Calculated properties

crystal	space group	case	experimental value	method	remark	result
In2SnTe	I-42d	-	-	r2SCAN	-	average sound velocity vm 1.95 km/s; maximum sound velocity over all directions 3.50 km/s; speed of the slowest acoustic mode in its slowest direction 1.36 km/s; Zac (polycrystalline) 17.8 MRayl; amorphous limit of the lattice thermal conductivity at 300 K from the Cahill model 0.34 W m⁻¹ K⁻¹
monoclinic La₂CuTiO₆	P2₁/c	-	-	r2SCAN	has imaginary modes	minimum phonon frequency (negative if imaginary) -147 cm⁻¹; maximum phonon wavenumber 692 cm⁻¹
trigonal CsKSn₂Bi₂	P3m1	-	-	r2SCAN+rVV10	-	E_hull 7 meV per atom; atomisation energy per atom 2.65 eV atom⁻¹; calculated density 5.70 g cm⁻³; E_form (SOC) -0.353 eV atom⁻¹
monoclinic WMo₄S₁₀	Cm	free-standing 2D crystal, 1L nanosheet	-	HSE06+D3(BJ)	doubtful	hole effective mass (harmonic mean over directions) 0.451 m₀
Nb3Fe8Ir	R3m	-	-	r2SCAN	-	magnetic moment at the Ir site 0.58 μB
tetragonal Mg₂GeSiSb₄	I4̄	-	-	AK13	-	hole effective mass (harmonic mean over directions) 0.243 m₀
rhombohedral RaUAs₂	R3̄m	-	-	r2SCAN+rVV10	-	magnetic moment at the U site 2.10 μB; magnetic moment at the As site -0.11 μB
rhombohedral ZnNiO₂ (101̄4)	R3̄m	top layer ZnNiO₂, then ZnNiO₂, from the bulk band edges	-	r2SCAN+U	-	CBM depth below vacuum 2.81 eV
rhombohedral K₄U₃HfS₈	R3̄m	-	-	r2SCAN+rVV10	-	U-site μ_spin magnitude (incl. SOC) 2.34 μB; Hf-site μ_spin magnitude (incl. SOC) 0.23 μB
orthorhombic BaSrZnSe₃	Pnma	-	-	r2SCAN+rVV10	-	m*_DOS (electrons) 0.72 m₀; conduction band effective density of states Nc at 300 K 1.5e+19 per cm³; energy separation to the next conduction band 0.00 eV; effective mass (holes) 1.3 m₀; hole DOS mass mdh 1.9 m₀; effective DOS Nv (T = 300 K) 6.4e+19 per cm³
triclinic C₃₆H₄₂O₂	P1̄	-	-	r2SCAN+rVV10	-	Vzz at the O nucleus 16.9 ×10²¹ V/m²; η of the EFG at O 0.48; modulus of the oxygen nuclear quadrupole coupling e²Qq/h 10.4 MHz; highest zero-field quadrupole resonance frequency of the O nuclei 3.01 MHz
orthorhombic Sn₃HgSeTe₃	Amm2	-	-	PET-MAD-S 1.6 (machine-learned potential)	-	lowest q = 0 optical phonon frequency ν_opt (minus sign if imaginary) 30.19 cm⁻¹
Ca6SnO8	Fm-3m	Ca 2p core level, reference: calcium, in space group 225	-	r2SCAN	-	BE relative to the VBM 343.59 eV; core-level shift -2.61 eV; initial-state shift -5.24 eV; final-state relaxation component of ΔBE 2.64 eV
orthorhombic KZnAuSe₂	Cmme	-	-	r2SCAN+rVV10 shifted to the HSE06 gap	-	calculated excess of the optical onset over the energy gap 0.46 eV; photon energy hν at the 10 per micron onset of direct absorption 2.88 eV; direct-transition absorption coefficient α(589 nm) 0.00 per μm; theoretical maximum power conversion efficiency of a 0.5 μm thick solar cell from direct absorption 9.9 %
tetragonal K₂NaMnF₆	I4/mmm	-	-	the RPA on the spins' coupling (on r2SCAN+U's orbitals)	-	E_AFM − EFM (RPA) -2 meV per magnetic atom
tetragonal BaMn₂P₂	I4/mmm	-	ordered moment = 4.2 μB (ThCr2Si2-type tetragonal, powder, for Mn, neutron diffraction)	r2SCAN+rVV10	-	maximum atomic magnetic moment μ_max 3.68 μB; magnetic polarization J 0.00 T; magnetic energy difference ΔE = E_other − EFM (lowest-energy other order) -505 meV per magnetic atom
ZrP2S8	P-4n2	(001) surface, ending in S over half a plane of S, P and S, from the bulk band edges	-	r2SCAN+rVV10	-	CBM depth below vacuum 4.69 eV
MnAl2Ge	Cmcm	+3% biaxial strain in the (010) plane, other dimensions held	-	PBEsol	-	average DOS within approximately ±0.2 eV of the Fermi level 0.506 states/eV per atom; spin polarisation in the vicinity of the Fermi level -46.32 %; largest single-site spin moment (m_max) 0.450 μB; ⟨σ∥⟩ (tension positive) 7.692 GPa
trigonal LiCaVF₆	P312	-	-	r2SCAN+U	-	vibrational Helmholtz free energy at 50 K 53 meV per atom; vibrational Helmholtz free energy at 100 K 52 meV per atom; vibrational Helmholtz free energy at 200 K 41 meV per atom; vibrational Helmholtz free energy at 298 K 22 meV per atom; vibrational Helmholtz free energy at 600 K -76 meV per atom; vibrational Helmholtz free energy at 1000 K -263 meV per atom
orthorhombic Ru₂CdAl₃	Cmmm	-	-	SevenNet-l3i5 (machine-learned potential)	without LO-TO splitting	highest phonon wavenumber at q = 0 (without LO–TO splitting) 380 cm⁻¹
monoclinic Sr₃In₂As₄	C2/c	-	-	r2SCAN+rVV10	-	E_hull 22 meV per atom; atomisation energy per atom 3.64 eV atom⁻¹; calculated density 5.05 g cm⁻³
triclinic Sn₂HgBi₂	P1̄	-	-	r2SCAN	-	V/N 29.5 A^3/atom
tetragonal MgCdSi₂P₄	I4̄	hole transport	-	HSE06 with spin–orbit coupling	-	maximum PF/τ at 300 K 39 ×10¹⁰ W/(m K² s); maximum PF/τ at 600 K 65 ×10¹⁰ W/(m K² s); maximum PF/τ at 900 K 73 ×10¹⁰ W/(m K² s)
orthorhombic Pd₂Pt₂Si	Cmmm	-	-	r2SCAN	-	V/N 15.3 A^3/atom
Mg5Ta3N8	R-3m	-	-	a Pourbaix diagram (r2SCAN, with tabulated energies of ions and oxides)	-	atomic fraction lost to dissolution or gas evolution at pH 0 and 0 V (excluding O and H) 81 %; V(O-containing solid products)/V(parent) at pH 0, E = 0 V 0.8; aqueous decomposition free energy ΔG_pbx at 0 V and pH 0 1.70 eV atom⁻¹
tetragonal ZrFe₂B₂	I4/mmm	-	-	r2SCAN	-	mean atoms-in-molecules (AIM) charge on Zr 1.76 e; mean atoms-in-molecules (AIM) charge on Fe 0.11 e; mean atoms-in-molecules (AIM) charge on B -0.99 e
Y5CuTe4	I4/m	(110) surface, 20.1 Å film	-	PET-OMat-S (machine-learned potential)	-	surface energy per unit area 0.50 J/m²
rhombohedral Ca₃IrO₆	R3̄	-	-	r2SCAN shifted to the HSE06 gap	-	calculated excess of the optical onset over the energy gap 0.06 eV; photon energy hν at the 10 per micron onset of direct absorption 2.43 eV; direct-transition absorption coefficient α(589 nm) 0.00 per μm; theoretical maximum power conversion efficiency of a 0.5 μm thick solar cell from direct absorption 15.3 %
HfZrO4	Pc	Al on Zr's site next to Ga on Hf's site, an ordered alloy	-	HSE06	some electrons of Al_Zr–Ga_Hf(-4) may be the host's own; the host may rearrange around Al_Zr–Ga_Hf(-4)	total magnetisation (charge state -4) 0 μB
orthorhombic Si₂(CN₂)N₂	Aea2	N vacancy, crystallographic site 8b, atomic coordinates (0.03, 0.09, 0.06)	-	r2SCAN with HSE06 band edges	further charges may be stable	0–0 transition energy for hole capture starting from charge state 0 2.94 eV; reorganisation energy λ for hole capture by a centre of charge 0 1.47 eV; mean energy of the phonons coupled to hole capture by a centre of charge 0 69 meV; lower-bound Huang-Rhys factor for capture of a hole by the defect with charge 0 21.4; classical hole capture barrier (q = 0) 0.37 eV; emission peak energy for radiative hole capture in charge state 0 1.47 eV
monoclinic Sn₂SeTe	Cm	-	-	LDA	-	hole effective mass (harmonic mean over directions) 0.187 m₀
monoclinic CaTlInBrCl₃	Cm	-	-	LDA	doubtful: it relaxed to a cell whose proportions differ from the given one's by over 8%	V/N 27.1 A^3/atom